We ran DFT (PBEsol) on gadolinium hexaboride (GdB6) [Pm-3m, cubic] and found that its lattice constant a is 4.088 angstrom. Experiment gives it a = 4.13 Å (CaB6 type (D21)).

We ran HSE06+D3 on caesium tetrachlorocuprate (Cs2CuCl4) [Pnma, orthorhombic] and found that its lattice constant a is 9.667 angstrom, its b-axis length is 7.499 angstrom and its unit-cell edge length c is 12.204 angstrom. Experimentally, it has a = 9.65, b = 7.48, c = 12.35 Å (orthorhombic, 0.3 K, Pnma setting, quoted from earlier diffraction work, on the paper's own axes).

When orthorhombic SiSe2 [Ibam] is calculated with vdW-DF-cx, the lattice constant a is 6.016 angstrom, the b-axis length is 9.262 angstrom and the unit-cell edge length c is 5.872 angstrom. In experiments on it, a = 6.003 Å (quoted from Pearson's Handbook, on the paper's own axes).

When BaAlBr6 [Fm-3m] (at 3 GPa) is calculated with r2SCAN meta-GGA, the lattice constant a is 10.88 angstrom, the theoretical density is 3.321 g/cm3, the avg. NN distance rNN is 2.495 angstrom, the shortest bond length from Br to its first coordination sphere is 2.420 angstrom, the distance from Br to its farthest first-shell neighbor is 2.420 angstrom and the ΔV/V0 is -11.14 %.

We ran r2SCAN meta-GGA on ScNi4Cu [F-43m, cubic] (pressure: 6 GPa) and found that its lattice constant a is 6.574 angstrom, its theoretical density is 8.024 g/cm3, its avg. NN distance rNN is 2.449 angstrom, its shortest bond length from Ni to its first coordination sphere is 2.311 angstrom, its distance from Ni to its farthest first-shell neighbor is 2.338 angstrom and its ΔV/V0 is -3.149 %.

When In2Ga3As2Sb3 [R3m] (-0.8% biaxial strain in the (0001) plane) is calculated with r2SCAN meta-GGA, the lattice constant a is 4.297 angstrom, the unit-cell edge length c is 53.42 angstrom, the theoretical density is 5.565 g/cm3, the avg. NN distance rNN is 2.602 angstrom, the shortest bond length from In to its first coordination sphere is 2.639 angstrom and the distance from In to its farthest first-shell neighbor is 2.816 angstrom.

We ran r2SCAN meta-GGA on Al2BP3 [P3m1, trigonal] (uniaxial strain ∥ [0001]: +3%) and found that its lattice constant a is 3.631 angstrom, its unit-cell edge length c is 9.397 angstrom, its theoretical density is 2.441 g/cm3, its avg. NN distance rNN is 2.187 angstrom, its shortest bond length from B to its first coordination sphere is 2.003 angstrom and its distance from B to its farthest first-shell neighbor is 2.194 angstrom.

When YHSe2 [P21/m, monoclinic] is calculated with HSE06+D3, the lattice constant a is 5.613 angstrom, the b-axis length is 4.155 angstrom, the unit-cell edge length c is 8.490 angstrom, the theoretical density is 4.157 g/cm3, the avg. NN distance rNN is 2.143 angstrom and the cell angle beta (conventional cell) is 90.69 degrees.